First-principles data

monoclinic La4SnPSe2 in P2/m; r2SCAN+rVV10; volume 30.0 A^3/atom
hexagonal Ti3AlC2 in P6_3/mmc; MS2; volume 12.6 A^3/atom
trigonal SrGa2Ge2 in P-3m1; r²SCAN; volume 23.2 A^3/atom
trigonal CuNb2S4 in P3m1; r2SCAN+rVV10; volume 17.8 A^3/atom
monoclinic Nb2NiAs in P2_1/m; SG4; volume 15.1 A^3/atom
monoclinic Al6AsSb5 in C2; r²SCAN; volume 28.3 A^3/atom
tetragonal LaAu4Ga3 in P4/mmm; r²SCAN; volume 20.1 A^3/atom
tetragonal SrTaO3 in I4/mcm; HSE12s; volume 12.9 A^3/atom
tetragonal Al4PAs2Sb in P-42m; r²SCAN; volume 23.8 A^3/atom
orthorhombic Sc3InAl2N6 in Pmmm; r²SCAN; volume 10.7 A^3/atom
orthorhombic UNbB2 in Cmcm, non-spin-polarized; r²SCAN; volume 13.5 A^3/atom
RbYMnWO6 in P21; r2SCAN+U; volume 14.2 A^3/atom
orthorhombic BaSr5Mg6 in Cmmm; r²SCAN; volume 37.7 A^3/atom
tetragonal SnPbTi2O6 in I4mm; HSE; volume 13.5 A^3/atom
orthorhombic BaCo2Sn8 in Cccm; r²SCAN; volume 24.8 A^3/atom
triclinic Ni6O7 in P-1; r2SCAN+U; volume 9.5 A^3/atom
tetragonal AgInAt4 in I-4; r²SCAN; volume 46.2 A^3/atom
tetragonal ScB4N5 in I-4; GGA-PBEsol; volume 7.1 A^3/atom
rhombohedral MgVBr6 in R-3, -3% isotropic strain within the (0001) plane; r²SCAN; volume 25.3 A^3/atom
trigonal Ga4V2O9 in P-3c1; r2SCAN+U; volume 9.9 A^3/atom
orthorhombic Ca2ZrO4 in Cmmm, non-spin-polarized; r²SCAN; volume 15.2 A^3/atom
trigonal Bi2S3 in P31c, -0.8% isotropic strain within the (0001) plane; GGA-PBEsol; volume 24.5 A^3/atom [measured: unstrained Bi2S3 (Pnma): volume 25.36 Å³/atom (diffraction)]
monoclinic Li2Al2SeS3 in C2; GGA-PBEsol; volume 20.3 A^3/atom
tetragonal YOF; GGA-PBEsol; volume 13.1 A^3/atom [measured: YOF (R-3m): volume 13.10 Å³/atom (diffraction)]